Simulation summary

[HSE06+D3(BJ)] 3R-tantalum(IV) selenide (#160): cell volume per atom = 20.4 Å^3/atom [observed: TaSe2 (P63/mmc): volume = 21.75 Å³/atom (diffraction)]
[PBEsol+DMFT] rhombohedral CoCdC2O6 (#148): long-time d-shell moment in the paramagnet (maximum over sites) = 2.878 Bohr magnetons, largest equal-time local magnetic moment of any d shell = 2.899 Bohr magnetons
[HSE] Co2PtTe4 (Fd-3m): theoretical band gap including spin-orbit coupling = 0.00 eV
[HSE] monoclinic Ru2MgTlO8 (#12): theoretical bandgap E_g for a single spin orientation = 2.83 eV
[r2SCAN+D3(BJ)] cubic gallium orthoniobate (GaNbO4) (#216) (remark: doubtful): effective mass of electrons = 0.81 m_e
[r2SCAN+rVV10] orthorhombic In2AgTe3 (#44): Fermi-level DOS including spin-orbit effects = 0.23 per eV per atom
[r2SCAN+rVV10] MgAl2Te2Se2 (P1): E_hull = 15 meV per atom, cohesive energy (E_coh) = 3.72 eV/atom, crystallographic density D_x = 4.07 g/cm^3, formation energy with SOC = -0.899 eV/atom
[r2SCAN+rVV10] CaSbAs (Cmcm): absorptive part of the interband relative permittivity at 3 eV = 8.0, absorptive part of the interband relative permittivity at 5 eV = 8.8
[r2SCAN+rVV10 shifted to the HSE06 gap] monoclinic AgBaBr3 (#12): direct absorption onset at α = 1 μm⁻¹ = 4.31 eV, theoretical absorption onset energy minus bandgap = 0.24 eV, direct absorption onset at α = 10 μm⁻¹ = 5.25 eV, coefficient of direct absorption for 589 nm light = 0.00 per μm, ideal solar cell efficiency η (thickness L = 0.5 μm, direct absorption) = 0.0 %
[r2SCAN+rVV10] triclinic C18H22N4O4 (#2): mean Bader basin volume V_Bader of C = 8.8 Å3, mean Bader basin volume V_Bader of H = 5.8 Å3, mean Bader basin volume V_Bader of O = 17.8 Å3, mean Bader basin volume V_Bader of N = 13.9 Å3
[the RPA on the bulk modulus (on r2SCAN's orbitals)] tetragonal Al3AuSc4 (#123): bulk modulus K calculated within the RPA = 86.3 GPa
[r2SCAN+rVV10] hexagonal ordered GaSe0.75S0.25 (#186): theoretical direct-gap volume deformation potential a_V = 1.10 eV, bulk modulus −V(∂P/∂V) = 27.4 GPa
[r²SCAN] tetragonal CoNb4P (#124): L* value = 82, CIELAB a* (+ red, − green) = -2, colour coordinate b* = 3, CIELAB chroma C* = 4
[r2SCAN+D3(BJ)] tetragonal SNF (#114), at 1 GPa: unit-cell parameter a = 8.915 Å, crystallographic density D_x = 2.690 g/cm^3, average nearest-neighbour interatomic distance = 1.574 Å, shortest center-to-vertex distance in the N coordination polyhedron = 1.540 Å, distance from nitrogen to the furthest atom in its first coordination sphere = 1.645 Å [observed: SNF (P-421c) at ambient pressure: a = 9.193, c = 4.299 Å (single crystal, X-ray diffraction); SNF (P-421c) at ambient pressure: density = 2.326 g/cm³]
[GGA-PBEsol] AgPd5, slab cut parallel to the (010) plane, about 12 Å thick: DOS within ~0.2 eV of E_F = 1.489 states/eV per atom
[r2SCAN with hybrid band edges] a-Si0.7Nd0.3O1.85 on a 4H-SiC substrate (remark: a learned potential made the glass; 4f levels left out): valence band step from Si0.7Nd0.3O1.85 to 4H-SiC = 2.286 eV
[GGA-PBEsol] tetragonal CuSrSF (#129), (100) face, 13.6 Å film: surface electron affinity (EA) = 2.09 eV
[r²SCAN] hexagonal WMgB4 (#191): net spin moment = 0.00 μB per atom
[r²SCAN] tetragonal Pd4TiZr2Sb4 (#121): u_rms of Sb along c at 298 K = 0.078 Å, root-mean-square displacement of antimony perpendicular to the c axis at 298 K = 0.077 Å
[r²SCAN] monoclinic TiZn2Ag4GeSe8 (#5): formation energy from the elements = -0.55 eV/atom
[r²SCAN] cubic RuCoVMg (#216): mean atoms-in-molecules (AIM) charge on Mg = 1.58 e, mean atoms-in-molecules (AIM) charge on V = 1.00 e, mean atoms-in-molecules (AIM) charge on Co = -0.93 e, mean atoms-in-molecules (AIM) charge on Ru = -1.65 e
[MACE-MPA-0 (machine-learned potential)] trigonal Al9RhMoW (#149): G_Hill = 66.25 GPa, Young's modulus E in the Hill approximation = 171.6 GPa, c11 = 208.1 GPa, c12 = 99.24 GPa, c13 = 94.39 GPa, c33 = 272.0 GPa
[r²SCAN] orthorhombic Mo2W (#63): number of 5d electrons per tungsten atom in filled states = 4.8, centroid of the occupied W 5d PDOS (E_F = 0) = -3.09 eV, number of 4d electrons per molybdenum atom in filled states = 5.2, centroid of the occupied Mo 4d PDOS (E_F = 0) = -3.06 eV
[r²SCAN] Sc4Pt2In5 (P2/m): shortest Sc–Pt distance = 2.70 Å, shortest Pt–In distance = 2.83 Å, In–In nearest-neighbor distance = 2.98 Å